Simulation summary

crystal & symmetry & system & experimental value & functional & result \\
\hline
Ca$_6$CoN$_5$ & P6$_3$/mcm & - & - & r²SCAN & F$_{vib}$(50 K) 54 meV atom⁻¹; F$_{vib}$(100 K) 52 meV atom⁻¹; F$_{vib}$(200 K) 42 meV atom⁻¹; F$_{vib}$(298 K) 23 meV atom⁻¹; F$_{vib}$(600 K) -75 meV atom⁻¹; F$_{vib}$(1000 K) -261 meV atom⁻¹ \\
GdPd3 & Pm-3m & - & formation enthalpy = -319 kJ/mol (powder, direct synthesis calorimetry) & RPBE & ΔE$_f$ -0.83 eV/atom \\
Ti$_2$Ni$_2$InBi & I-42d & - & - & r²SCAN & E$_{hull}$ 0.0 meV atom⁻¹; cohesive energy of the solid 4.27 eV/atom; density 8.35 g/cc; DFT+SOC formation energy -0.352 eV/atom \\
GaBi4Se7 & P-3m1 & - & - & GFN1-xTB (tight binding) & V/N 24.9 Å^3/atom \\
CsBeCrSe3 & Cmcm & - & - & r2SCAN+rVV10 & Cs 5p electron count per atom (filled states) 6.0; barycentre of the filled part of the Cs 5p band referenced to the valence band edge E$_v$ -8.52 eV; Cr 3d electron count per atom (filled states) 4.7; barycentre of the filled part of the Cr 3d band referenced to the valence band edge E$_v$ -2.02 eV; Se 4p electron count per atom (filled states) 4.7; barycentre of the filled part of the Se 4p band referenced to the valence band edge E$_v$ -2.45 eV \\
Hg$_7$STe$_6$ & I-4m2 & $\mathrm{Sb_{Hg}}$ (site 4 of 4), 1 out of 14 & - & HSE06 & calculated max. energy gap near E$_F$ 0.346 eV; calculated energy separation between the highest filled and lowest empty states 0.000 eV \\
hexagonal MoS$_2$(0001) deposited on hexagonal CaAgAs(10-10) & - & - & - & r2SCAN+rVV10 & interfacial work of separation 0.656 J m⁻² \\
RbKCa$_2$Sb$_2$ & P4mm & $\mathrm{Ba_{Rb}}$, 1 out of 4 & - & PBEsol & substitution energy 0.05 eV \\
PdNF & P-1 & - & - & r2SCAN+rVV10 & 450 nm reflectance 28 %; 550 nm reflectance 20 %; 633 nm reflectance 24 %; 650 nm reflectance 25 % \\
MoVS$_4$ & P2/m & - & - & rVV10 & lowest optical phonon frequency at Γ (imaginary shown as negative) 57.12 cm^-1 \\
Mg2Au2Al & P4/mbm & - & - & r²SCAN & unsigned quadrupole coupling constant (QCC) of Al 13.2 MHz; highest-frequency Al NQR line 3.97 MHz \\
MnCoZrSi2 & I-4m2 & - & - & MACE-MPA-0 (machine-learned potential) & V/N 14.1 Å^3/atom \\